First-principles data

| formula | space group | case | theory | remark | result | experimental value |
|---|---|---|---|---|---|---|
| SrCa2SbN | P4/mmm | - | HSE06 with spin–orbit coupling | - | thermopower S (undoped, T = 900 K) -57 μV K⁻¹ | - |
| Ca3Ga3N5 | P-1 | - | r2SCAN meta-GGA | - | mean atomic volume 14 A^3/atom | - |
| triclinic Gd3Y13O24 | P1 | - | r2SCAN and HSE06 | - | largest squared electromechanical coupling factor for thickness-shear vibration 0.0 %; largest effective transverse piezoelectric coefficient of a clamped film 0.01 C/m2; maximum energy harvesting figure of merit 0 GPa | - |
| Sc6Au5Ga | Cmmm | - | r2SCAN meta-GGA | - | shear elastic modulus 37.9 GPa; modulus of elasticity 102 GPa; Poisson's coefficient ν 0.34; ρ 9.48 g/cm^3; bulk modulus −V(∂P/∂V) 109 GPa; universal anisotropy index A^U 0.55 | - |
| hexagonal Zr6NiSi2 | P-62m | - | r2SCAN meta-GGA | - | Drude plasma energy ħΩ_p 3.02 eV; rms band velocity at the Fermi level 2.67 ×10⁵ m/s; ρ·λ 15.3 ×10⁻¹⁶ Ω m²; lowest free-carrier plasma energy 1.94 eV; plasma frequency along the direction where it is highest 4.46 eV; resistivity–mean free path product along the best axis 7.34 ×10⁻¹⁶ Ω m² | - |
| trigonal KAgPtF6 | P-31c | - | r2SCAN meta-GGA | - | r2SCAN gap without SOC 2.42 eV | - |
| orthorhombic SrPb2HgF8 | Pmmm | - | r2SCAN meta-GGA | - | me*[100] 0.72 m_0; electron effective mass along [010] 0.99 m_0; electron m* (∥ c) 1.3 m_0 | - |
| orthorhombic Ca2La3Mg2 | Cmmm | - | r2SCAN meta-GGA | - | crystal binding energy relative to isolated atoms 2.77 eV atom⁻¹; ρ 3.67 g/cm^3 | - |
| monoclinic TiSe | P2_1/m | - | r2SCAN+rVV10 | - | C_abs/V of a small sphere in water (400–700 nm) 19 μm²/μm³; C_abs/V of a small sphere in water (700–1350 nm) 7.7 μm²/μm³ | - |
| trigonal ZrRuI6 | P31m | - | r2SCAN+rVV10 | - | calculated E_gap 1.4 eV | - |
| tetragonal Au3SnBi2 | I4/mmm | - | SevenNet-0 (machine-learned potential) | without LO-TO splitting | highest optical phonon frequency at Γ 106 cm-1 | - |
| hexagonal Nd3CuSnS7 | P6_3 | - | r2SCAN meta-GGA | signs depend on the cell's orientation | purely electronic Pockels coefficient r33 0.39 pm/V; purely electronic Pockels coefficient r13 0.16 pm/V; purely electronic Pockels coefficient r51 0.16 pm/V; purely electronic Pockels coefficient r41 0.00 pm/V | - |
| CdO | Fm-3m | +0.8% biaxial strain in the (001) plane | r2SCAN meta-GGA | - | lowest Γ-point phonon frequency excluding acoustic modes (imaginary reported as negative) 241.9 cm-1 | - |
| monoclinic Hg4SiS6 | Cc | - | r2SCAN meta-GGA | - | mean atomic volume 24 A^3/atom | volume = 22.96 Å³/atom (diffraction) |
| cubic Ba3SbO | Pm-3m | - | r2SCAN+rVV10 | - | electron occupation of the 5p subshell per barium atom 5.9; barycentre of the filled part of the Ba 5p band referenced to the Fermi energy -14.70 eV; electron occupation of the 5s subshell per antimony atom 1.8; barycentre of the filled part of the Sb 5s band referenced to the Fermi energy -9.38 eV; electron occupation of the 5p subshell per antimony atom 4.7; barycentre of the filled part of the Sb 5p band referenced to the Fermi energy -2.66 eV | - |
| orthorhombic NiZnGa | Amm2 | - | r2SCAN meta-GGA | - | formation energy -0.3 eV atom⁻¹ | - |
| tetragonal KCdSb | P4/nmm | K vacancy (VK) | HSE06 hybrid DFT | - | (−/0) thermodynamic transition level above the valence band edge 0.03 eV; (−/0) thermodynamic transition level below the conduction band edge 0.34 eV | - |
| monoclinic Nb2CuRh | C2/m | - | vdW-DF3-opt2 | - | mean atomic volume 15 A^3/atom | - |
| tetragonal Cd5STe4 | I-4m2 | - | r2SCAN meta-GGA | without LO-TO splitting | highest optical phonon frequency at Γ 232 cm-1 | - |
| tetragonal SrPdSn3 | I4mm | - | r2SCAN meta-GGA | - | Drude plasma energy ħΩ_p 4.51 eV; rms band velocity at the Fermi level 7.65 ×10⁵ m/s; ρ·λ 20.0 ×10⁻¹⁶ Ω m²; lowest free-carrier plasma energy 3.86 eV; plasma frequency along the direction where it is highest 4.80 eV; resistivity–mean free path product along the best axis 18.3 ×10⁻¹⁶ Ω m² | - |
| hexagonal La3RhGa3Si2 | P-62m | - | r2SCAN meta-GGA | - | lanthanum 5d density of states at the Fermi energy per eV per lanthanum atom 0.47; lanthanum 4f density of states at the Fermi energy per eV per lanthanum atom 0.054; rhodium 4d density of states at the Fermi energy per eV per rhodium atom 0.36; gallium 4s density of states at the Fermi energy per eV per gallium atom 0.043; gallium 4p density of states at the Fermi energy per eV per gallium atom 0.20; silicon 3p density of states at the Fermi energy per eV per silicon atom 0.097 | - |
| Cs2TaNiSe4 | C2/c | (20-3) surface | r2SCAN+rVV10 | - | surface energy σ 0.3 J/m^2 | - |
| MgInF5 | C2/c | electrons | HSE06 with spin–orbit coupling | - | thermopower at 900 K for a doping level of 1e+18 cm⁻³ -565 μV K⁻¹; thermopower at 900 K for a doping level of 1e+19 cm⁻³ -368 μV K⁻¹; thermopower at 900 K for a doping level of 1e+20 cm⁻³ -181 μV K⁻¹ | - |
| hexagonal BaCu2Sn | P6_3/mmc | - | r2SCAN meta-GGA | - | D(EF) with spin-orbit interaction 0.36 per eV per atom | - |